crystal, space group, case, functional, remark, result, lab value
CaLa2Ag, Immm, -, r²SCAN, -, Ca-3d N(EF) per eV per Ca atom 0.41; La-5d N(EF) per eV per La atom 1.77; La-4f N(EF) per eV per La atom 0.14; Ag-4d N(EF) per eV per Ag atom 0.093, -
Ba3Bi2MgO9, P-3m1, "neutral Ba monovacancy, Wyckoff 1a, (x, y, z) = (0, 0, 0), Ba-rich chemical potentials", r²SCAN, -, defect formation enthalpy ΔHf 9.87 eV, -
Mg2Pd3Zn6, P-1, -, r²SCAN, -, real part of the dielectric function at 633 nm -11; imaginary part of the dielectric function at 633 nm 15, -
Y5Sn3, P63/mcm, -, vdW-DF2, -, cell parameter a 9.117 Å; cell parameter along the c axis 6.721 Å, "a = 8.902, c = 6.536 Å (diffraction)"
W2SnS4Se2, -, sheet, PBEsol, doubtful, IP 5.42 eV, -
Sr3VPO8, R3m, -, SevenNet-0 (machine-learned potential), -, polycrystalline shear modulus in the Voigt-Reuss-Hill approximation 28.70 GPa; Hill Young's modulus EH 76.60 GPa; C11 109.0 GPa; C12 55.35 GPa; C13 52.53 GPa; C33 165.8 GPa, -
AgCu2PS4 (001), I-42m, "top layer a half layer of Cu, then 2 S", r²SCAN, -, E_surf 0.36 J/m2, -
GdBiI6, C2, -, r²SCAN+rVV10, -, m(Gd) 7.01 μ_B, -
beta-tin monosulfide, -, holes, r²SCAN + SOC, "The undoped crystal's own electrons and holes change the coefficient by 10 μV/K or more up to 10¹⁸ per cm³ at 600 K and up to 10¹⁹ at 900 K, and the second set's often at heavier doping and lower temperature too. Those values hang on the gap, and on giving electrons and holes the same relaxation time. r2SCAN usually makes a gap too narrow. HSE06 gives these bands a gap of 0.55 eV", "S (300 K, doping 1e+18 cm⁻³) 333 μV K⁻¹; S (300 K, doping 1e+19 cm⁻³) 156 μV K⁻¹; S (300 K, doping 1e+20 cm⁻³) 66 μV K⁻¹", -
Sc8C3Se4O, R-3m, "S dopant on a Se site (site 1 of 2), 1/8 substitution", r²SCAN, -, cell parameter a 6.971 Å; cell parameter along the c axis 18.14 Å; average distance from the dopant site to its 6 nearest neighbors 2.629 Å; relative change in volume per atom -0.793 %, -
Rb2ZrH6, Ama2, -, r²SCAN shifted to the HSE06 gap, -, direct-transition absorption onset at α = 1 × 10⁴ cm⁻¹ 4.24 eV; calculated energy difference ΔE (absorption onset minus band gap) 0.19 eV; direct-transition absorption onset at α = 10 × 10⁴ cm⁻¹ 4.42 eV; direct contribution to the absorption coefficient at 589 nm 0.00 per μm; maximum theoretical PV efficiency for a 0.5-micrometer-thick absorber (direct absorption only) 0.0 %, -
ZnGa2GeN4, I-42m, Ga monovacancy, HSE06, -, (3−/2−) CTL above the VBM 2.34 eV; (3−/2−) CTL below the CBM 0.65 eV, -
Ba(C2H2O4)(C2O4)·2H2O, C2/c, electrons, r²SCAN + SOC, "The electrons are so heavy that they may hop rather than move in bands, which the calculation assumes", peak thermoelectric power factor per relaxation time at 300 K 6.4 ×10¹⁰ W/(m K² s); peak thermoelectric power factor per relaxation time at 600 K 5.1 ×10¹⁰ W/(m K² s); peak thermoelectric power factor per relaxation time at 900 K 3.9 ×10¹⁰ W/(m K² s), -
Ni9GaGe2, P-3m1, -, PBEsol, -, total magnetic moment per atom 0.05 μB/atom, -
Sr4V3O10, Immm, -, r²SCAN+U, -, bulk modulus 158 GPa, -
a-TeO2, -, "As dopant on a Te site, site-averaged", HSE06, this method missed its lab check; a learned potential made the glass, "Et − EV, vertical transition 0 → +1 0.10 eV; EC − Et, vertical transition 0 → +1 3.81 eV; Et − EV, vertical transition 0 → -1 2.48 eV; EC − Et, vertical transition 0 → -1 1.44 eV", -
Sc3CoNi8, R3m, -, r²SCAN + SOC, -, μ₀M_spin 0.23 T, -
Ba2Cu2IrO6, C2/m, -, r²SCAN+U, -, dNN(Cu–O) 1.87 Å; dNN(Ir–O) 1.95 Å; dNN(Ba–O) 2.69 Å, -
Sn2SeS, Pmc21, (110) surface, r²SCAN+rVV10, -, E_surf 0.38 J/m2, -
CaSiO3 (calcium metasilicate), C2/m, -, HSE06, -, calculated energy band gap 6.66 eV, -
La3Te2S, C2/m, -, r²SCAN+rVV10, -, absorption cross section per unit volume of a small sphere in water from 400 to 700 nm 20 μm²/μm³; absorption cross section per unit volume of a small sphere in water from 700 to 1350 nm 19 μm²/μm³, -
LuNi4Sn, F-43m, -, r²SCAN, -, real part of the dielectric function at 633 nm 4.7; imaginary part of the dielectric function at 633 nm 19, -
ordered MoS1.5Se0.5, Pmc2_1, "sheet, 4-layer-thick film", vdW-DF3-opt2, doubtful, surface electron affinity (EA) 5.59 eV, -
Ti3Rh5, Cmmm, -, r²SCAN, -, dNN(Ti–Rh) 2.51 Å, -